DFT results

- Ba2SnTeSe5 [Cmc21]: r2SCAN+rVV10 V/N 31.1 Å3/atom
- Nb3Pd2 [I4/mmm]: r2SCAN V/N 16.5 Å3/atom
- Rb2InCrI6 [I4/m]: r2SCAN+U+rVV10 V/N 39.5 Å3/atom
- CsKMg2BiSb [Aem2]: r2SCAN V/N 36.0 Å3/atom
- rutile-type CuF2 [P42/mnm]: PBEsol (remark: doubtful: it relaxed to a cell whose proportions differ from the given one's by over 8%) V/N 11.2 Å3/atom [expt.: CuF2 (P21/c): volume 11.45 Å³/atom (diffraction)]
- ScHf2Rh [Immm]: r2SCAN V/N 19.9 Å3/atom
- C2H3AgN3O4Re [P-1]: r2SCAN+rVV10 V/N 11.7 Å3/atom [expt.: volume 12.30 Å³/atom (296 K, diffraction)]
- Sr3BiAs [P21/c]: r2SCAN+rVV10 V/N 35.9 Å3/atom